formula & method & cell volume [Å³] \\
\hline
CuWO4 (P-1, Z = 2, diffraction) & experiment & 133.2 \\
Cs3P7Pb2O21 (P-1, 66 atoms per cell, diffraction) & experiment & 1075 \\
KZnAs (P63/mmc, 6 atoms per cell, diffraction) & experiment & 158.6 \\
UH8C4N2O6 (C2/c, 84 atoms per cell, 193 K, diffraction) & experiment & 844.6 \\
Tl (β, bcc, Im-3m, 2 atoms per cell, above 230 C) & experiment & 58.37 \\
RbVCu2S4 (Ama2, Z = 4, 293 K, diffraction) & experiment & 726.7 \\
DyAl2 (Fd-3m, 24 atoms per cell, powder, Debye-Scherrer XRD) & experiment & 481 \\
K2ZrF6 (Cmcm, 36 atoms per cell, diffraction) & experiment & 520.6 \\